With HSE06+SOC, we obtain for electrons in Cu$_2$CaO$_2$ (#141) a Seebeck coefficient at 900 K (doping 1e+18 per cm³) of -484 μV/K, a Seebeck coefficient at 900 K (doping 1e+19 per cm³) of -290 μV/K and a Seebeck coefficient at 900 K (doping 1e+20 per cm³) of -122 μV/K.
Calculations on InNi$_9$Mn$_2$ (#123) with r2SCAN yield a log moment slope with log volume of 0.68 and a hydrostatic bulk modulus of 181 GPa.
Calculations on Na$_2$CsPO$_4$ (#121) with DD-RSH-CAM yield a theoretical band gap of 8.31 eV.
With r2SCAN, we obtain for IrAuAc$_2$O$_8$ (#2) a nearest neighbours (Ir–O) of 1.84 Å, a nearest neighbours (Au–O) of 2.00 Å and a nearest neighbours (Ac–O) of 2.51 Å.
With r2SCAN, we obtain for GdSeF (#129) a largest spin moment within a sphere of 6.93 μB.
Calculations on Rb2AgAlSb2 (Ibam) with r²SCAN+rVV10 yield a band centre from the valence band top (filled shells, Sb 5s) of -8.87 eV, an electrons per atom (filled shells, Sb 5p) of 4.2 and a band centre from the valence band top (filled shells, Sb 5p) of -2.08 eV.
Calculations on ordered Rb$_{0.5}$K$_{0.5}$TlO (#8) with r²SCAN shifted to the HSE06 gap yield a theoretical onset above band gap of 0.66 eV, an onset of direct absorption at 10 per μm of 3.25 eV, a direct absorption at 589 nm of 0.00 per μm and an efficiency of an ideal solar cell 0.5 μm thick by direct absorption of 7.5 %.
Calculations on potassium plumbate (#62) (at 300 K) with r2SCAN yield a median speed (heat carriers along the worst direction) of 1.2 km/s and a median lifetime (heat carriers along the worst direction) of 6.4 ps.
With r2SCAN, we obtain for AgRuPu$_2$ (#123) an interband ε2 (0.5 eV) of 59, an interband ε2 (0.75 eV) of 46, an interband ε2 (1 eV) of 43, an interband ε2 (1.25 eV) of 38, an interband ε2 (1.5 eV) of 30 and an interband ε2 (2 eV) of 24.
Calculations on HgMg$_2$SeTe$_2$ (#8) (on the lattice of Cd2HgSeTe2) with HSE06 yield a lowest optical phonon at the zone centre (negative if imaginary) of 38.24 cm⁻¹.
With r2SCAN, we obtain for Zr$_3$O$_4$ (#25) an energy of formation of -3.21 eV/atom.
With r²SCAN+U, we obtain for NiCoAsO6 (P-31c) (remark: has imaginary modes; without LO-TO splitting) a top optical phonon of 709 cm-1.
Calculations on C$_{12}$H$_{10}$Br$_2$Se$_2$ (#4) with r²SCAN+rVV10 shifted to the HSE06 gap yield a refractive index at long wavelengths of 2.12, an electronic permittivity of 4.48, a refractive index at 589 nm of 2.31, a birefringence at long wavelengths of 0.233, a birefringence at 589 nm of 0.359 and an onset of direct absorption at 1 per μm of 2.46 eV.
Calculations on a neutral Mg-site vacancy in AgY$_3$Mg$_2$ (#123) (24-atom cell, from the pure elements) with r2SCAN yield a defect formation energy of 1.66 eV.
With r2SCAN, we obtain for Cu$_3$PdY$_2$Ge$_4$ (#115) a colour CIELAB (L*) of 77, a colour CIELAB (a*) of 2, a colour CIELAB (b*) of 1 and a colour CIELAB (C*) of 2.
With r²SCAN with HSE06 band edges, we obtain for interstitial Li in V2O5 (Cc) (in the growth that favours it most) (remark: further charges may be stable) a formation energy with Fermi level at valence band top (charge +1) of -2.42 eV and a formation energy with Fermi level at valence band top (charge 0) of 0.20 eV.
Calculations on substitutional Si on the Ga site (site 3 of 3) in AlGa$_3$NP$_3$ (#25) (1 in 12) with HSE06 yield a theoretical widest gap near the Fermi level of 1.468 eV and a theoretical gap between filled and empty levels of 0.000 eV.
With HSE06, we obtain for the Ga 2p3/2 core level of alpha-AgGaO2 (R-3m) a binding energy from the valence band top of 1112.71 eV.
With PBEsol, we obtain for Ag$_2$RhSc (#139) a resistivity times mean free path, ρλ (mean over directions) of 16.35 10⁻¹⁶ Ω m², a resistivity times mean free path, ρλ (in the basal plane) of 21.56 10⁻¹⁶ Ω m², a resistivity times mean free path, ρλ (along c) of 11.02 10⁻¹⁶ Ω m² and a Poisson's ratio (Hill average) of 0.325.
Calculations on the Ge-vacancy pair ($\mathrm{Ge_{Al}}$–$\mathrm{V_{O}}$) in α-aluminum oxide (#167) with HSE06 (remark: Ge_Al–v_O(-3) can rearrange into a lower defect; Ge_Al–v_O can rearrange into a lower defect; some electrons of Ge_Al(-3) may be the host's own) yield a binding energy (positive if they attract) (Fermi level at the conduction band's bottom) of 2.91 eV.
With r²SCAN+rVV10, we obtain for amorphous Se$_{0.94}$Ge$_{0.06}$ (remark: a learned potential made the glass; this method failed its lab check; its conductivities tend to be low) a Allen-Feldman thermal conductivity at 300 K of 0.126 W/(m K) and a thermal diffusivity at 300 K of 0.101 mm²/s.
Calculations on TlSrF5 (C2/c) (at 300 K) with r2SCAN yield a lattice thermal conductivity within one 100 nm grain (a) of 1.6 W/(m K), a lattice thermal conductivity within one 100 nm grain (b) of 1.1 W/(m K) and a lattice thermal conductivity within one 100 nm grain (c) of 1.4 W/(m K).
Calculations on Cu$_2$NiSr (#166) with PBEsol yield a volume of 18.6 Å³/atom.
Calculations on Zr$_3$HfBN$_3$ (#221) with r2SCAN yield an interband ε2 (0.5 eV) of 53, an interband ε2 (0.75 eV) of 49, an interband ε2 (1 eV) of 17, an interband ε2 (1.25 eV) of 9.3, an interband ε2 (1.5 eV) of 8.3 and an interband ε2 (2 eV) of 11.
Calculations on C$_{18}$H$_{15}$Cl$_6$NO$_5$ (#1) with r²SCAN+rVV10 yield a bulk over shear modulus of 2.18, a longitudinal sound speed of 3.42 km/s, a transverse sound speed of 1.82 km/s, a mean sound speed of 2.04 km/s, a Debye temperature of 270 K and a minimum lattice thermal conductivity of 0.78 W/(m K).
With r²SCAN+D3(BJ), we obtain for potassium hexafluoroosmate(V) (#166) a theoretical band gap of 2.01 eV.
With PET-OMat-S+D3(BJ) (machine-learned potential), we obtain for IrKSe$_2$ (#166) a lowest optical phonon at the zone centre (negative if imaginary) of 107.4 cm⁻¹.
Measurements on V2MgO4 (I41/amd) find an ordered moment of 0.7 μB (for V, neutron diffraction). With WC, we obtain for V$_2$MgO$_4$ (#141) a density of states within about 0.4 eV of the Fermi level of 0.641 states/eV per atom and a largest spin moment on one atom of 1.444 μB.
With r²SCAN+U+rVV10, we obtain for Co$_2$TeO$_3$Cl$_2$ (#11) a mean electron mass of 18.00 m_e.
With r²SCAN+rVV10, we obtain for the ScPt$_3$(100) (Pm$\bar{3}$m)/RbF(100) (Fm$\bar{3}$m) interface, fit 2 (remark: this method failed a lab check: work of separation) a work of separation of 0.518 J/m².
With PBEsol+SOC, we obtain for TiP-type hafnium phosphide a plasma energy of 2.9 eV, a root mean square Fermi speed of 0.50 ×10⁶ m/s, a states of both spins at Fermi level of 0.23 per eV per atom, an electron phonon coupling lambda of 0.19, a transport electron phonon coupling of 0.21 and a phonon energy below which half of the transport coupling lies of 15 meV.
With r²SCAN+rVV10, we obtain for W$_2$BiTlO$_8$ (#15) a density of 9.18 g/cm³, an energy above competing phases of -17 meV/atom and a cohesive energy of 5.76 eV/atom.